First-principles data

When monoclinic Y₆P₅Se (#12) is calculated with r²SCAN, the main component Vzz of the EFG tensor at Se is 0.14 ×10²¹ V/m² and the EFG asymmetry (Se) is 0.64.
When melilite-type Y₂Be₂GeO₇ is calculated with HSE06, the MFP below which phonons contribute 50% of κ_lat at 300 K (HSE06, BTE) is 56.0 nm, the average lattice thermal conductivity without isotope scattering at 300 K from the Boltzmann transport equation using HSE06 is 4.71 W/mK and the Γ_4ph/Γ_total of heat-carrying modes (300 K, BTE, HSE06) is 7.0 %.
We ran GW (G0W0 from PBEsol) on In2SnF4 (I4/mmm) (on the lattice of In2PbF4) and found that its calculated VBM–CBM gap is 2.2 eV.
When Fd-3m Y2Ti2O7(110) on Fm-3m GeTe(110) is calculated with r²SCAN+rVV10 with HSE06 band edges, the valence band offset of Y₂Ti₂O₇ with respect to GeTe is -3.79 eV and the conduction band offset of Y₂Ti₂O₇ with respect to GeTe is 0.43 eV.
When monoclinic C₆H₃ClN₂O₅ (#4) is calculated with r²SCAN+rVV10, the E_hull is 594 meV per atom, the atomisation energy per atom is 4.83 eV/atom and the mass density is 1.91 g/cm^3.
We ran r²SCAN on Sr2MnO4 (I4/mmm) (remark: not the ground state) and found that its V/N is 13 Å3/atom. Experimentally, it has a volume of 12.80 Å³/atom (diffraction).
We ran MS2 on tetragonal LaTi₂Ir₂ (#139) and found that its electronic density of states near the Fermi level (within about 0.2 eV) is 0.957 states/eV per atom.
When Fm3̄m palladium(111) deposited on C2/m CuNbO₃(021) is calculated with r²SCAN+rVV10 (remark: this method failed a lab check: work of separation), the interfacial work of separation is 1.04 J/m².
When tetragonal Ru₅Al₄Si (#123) is calculated with r²SCAN, the ε2^inter(0.5 eV) is 22, the ε2^inter(0.75 eV) is 6.3, the ε2^inter(1 eV) is 3.3, the ε2^inter(1.25 eV) is 2.3, the ε2^inter(1.5 eV) is 1.6 and the ε2^inter(2 eV) is 3.1.
We ran r²SCAN, static, by perturbation theory on rhombohedral SnP₂Se₃S₃ (#146) and found that its largest zero-frequency second-harmonic coefficient d for co-polarized fields is 70.34 pm/V and its powder-averaged static SHG coefficient is 49.78 pm/V.
When cubic MgAl₃Si₅ (#215) is calculated with r²SCAN, the heat of formation is 0.2 eV/atom.
When tetragonal YZnIn₅ (#123) is calculated with HSE06, the softest optical mode frequency at q = 0 (negative if unstable) is 54.79 1/cm.
When monoclinic Zr₂Fe (#12) is calculated with r²SCAN, the Drude plasma frequency is 2.24 eV, the root mean square (RMS) electron velocity on the Fermi surface is 2.28 ×10⁵ m/s, the product of electrical resistivity ρ and carrier mean free path λ is 24.2 ×10⁻¹⁶ Ω m², the minimum plasma frequency is 1.65 eV, the ωp,max is 2.86 eV and the resistivity–mean free path product along the best axis is 15.1 ×10⁻¹⁶ Ω m².
When the (100) cubic Zn₄P₆ON₁₂ surface (#217) (outermost layer half a layer of P, subsurface 2 Zn, from the bulk band edges) is calculated with r²SCAN, the conduction band minimum below the vacuum level is 3.2 eV.
When tetragonal CoNiZn₂ (#123) is calculated with r²SCAN, the softest optical mode frequency at q = 0 (negative if unstable) is 92.54 1/cm, the ρph(300 K) in the ab plane is 4.791 μΩ-cm, the e-ph resistivity at 300 K (I ∥ c) is 6.462 μΩ-cm, the electron-phonon coupling strength λ is 0.079 and the electron MFP at 300 K is 24.91 nm.
We ran r²SCAN on M-TbTaO₄ and found that its elastic tensor component C44 is 69.9 GPa, its elastic tensor component C55 is 94.1 GPa, its elastic tensor component C66 is 68.0 GPa, its elastic tensor component C15 is 14.0 GPa, its elastic tensor component C25 is -5.0 GPa and its elastic tensor component C35 is -24.3 GPa.
We ran r²SCAN on RaBOF3 (P21/c) and found that its ⟨q_Bader⟩(Ra) is 1.78 e, its ⟨q_Bader⟩(B) is 2.48 e, its ⟨q_Bader⟩(O) is -1.64 e and its ⟨q_Bader⟩(F) is -0.87 e.
When rhombohedral Ge₅SSe₃Te (#160) (R3m configuration, 7% heteroatomic pairs) is calculated with r²SCAN (remark: doubtful: the gap is so narrow that the bands may be crossed or inverted), the calculated VBM–CBM gap is 0.1 eV.
When orthorhombic Sr₂GeO₄ (#70) is calculated with r²SCAN, the elastic tensor component C44 is 14.9 GPa, the elastic tensor component C55 is 28.4 GPa and the elastic tensor component C66 is 22.6 GPa.
We ran r²SCAN on Pr5Co2B6 (R-3m) and found that its 5d orbital population per Pr atom (occupied states) is 2.3, its band center ε_5d − EF of occupied Pr states is -1.75 eV, its 3d orbital population per Co atom (occupied states) is 7.8, its band center ε_3d − EF of occupied Co states is -1.99 eV, its 2p orbital population per B atom (occupied states) is 2.4 and its band center ε_2p − EF of occupied B states is -4.46 eV.
When 38.5Y₂O₃–25.4Al₂O₃–36.1HfO₂ glass (mol%) is calculated with r²SCAN+rVV10 (remark: a learned potential made the glass), the electronic contribution to the dielectric constant is 3.67 and the static dielectric constant ε0 is 16.6.
When tetragonal RhGe₂ (#140) is calculated with r²SCAN, the ε2^inter(0.5 eV) is 34, the ε2^inter(0.75 eV) is 24, the ε2^inter(1 eV) is 23, the ε2^inter(1.25 eV) is 23, the ε2^inter(1.5 eV) is 25 and the ε2^inter(2 eV) is 20.
We ran r²SCAN+SOC on orthorhombic CaZn (#63) and found that its electronic density of states near the Fermi level (within about 0.2 eV) is 0.747 states/eV per atom and its average electron speed at the Fermi level is 4.959 10⁵ m/s.
We ran r²SCAN+rVV10 shifted to the HSE06 gap on SiAs2 (C2/m) and found that its index of refraction at 41° to the a-axis for a wavelength of 589 nm is 3.51, its refractive index at 589 nm at 20° to the c axis is 3.73 and its refractive index nb at 589 nm is 3.86.
When free carriers (electrons) in cubic antiperovskite Ca₃PN is calculated with HSE06 + spin-orbit coupling, the Seebeck coefficient (1e+18 cm⁻³ doping, 300 K) is -437 uV/K, the Seebeck coefficient (1e+19 cm⁻³ doping, 300 K) is -244 uV/K, the Seebeck coefficient (1e+20 cm⁻³ doping, 300 K) is -88 uV/K and the Seebeck coefficient (1e+21 cm⁻³ doping, 300 K) is -24 uV/K.
When amorphous Ta0.9Al0.1O2.4 on 4H-SiC is calculated with r²SCAN with hybrid band edges (remark: a learned potential made the glass), the valence band offset of 4H-SiC with respect to Ta₀.₉Al₀.₁O₂.₄ is 2.372 eV.
We ran SOGGA on monoclinic TaTiSi₄ (#13) (superlattice with a 2 + 2 repeat) and found that its calculated VBM–CBM gap is 0.0 eV.
We ran r²SCAN on trigonal SrAl₂Ge₂ (#164) (remark: metallic, and in good metals electrons carry most of the heat) and found that its ratio of bulk to shear moduli (K/G) is 1.35, its compressional wave velocity is 5.43 km s⁻¹, its transverse acoustic velocity is 3.32 km s⁻¹, its mean sound velocity vm is 3.66 km s⁻¹, its T_Debye is 383 K and its κL,min is 0.83 W/mK.
When tetragonal Y₄Au₃Cd (#123) (lattice parameters set to Y₄Au₃Zn values) is calculated with LDA, the electronic density of states near the Fermi level (within about 0.2 eV) is 0.697 states/eV per atom.
When Fm3̄m potassium fluoride (100) deposited on P2₁/m zirconium trisulfide (001) is calculated with r²SCAN+rVV10, the interfacial work of separation is 0.228 J/m², the shortest distance across the interface is 3.37 Å and the interfacial dipole is -0.112 eV.
We ran HLE17 on rock-salt FeO (cell and ions relaxed in r2SCAN+U) and found that its calculated VBM–CBM gap is 1.0 eV.
We ran r²SCAN on CaCo2N2 (P-3m1) and found that its largest site-resolved magnetic moment is 1.70 μB, its μ_0M_s is 0.00 T, its magnitude of the spin polarization at the Fermi level is 0.00 % and its min(E_non-FM) − EFM is -157 meV per magnetic atom.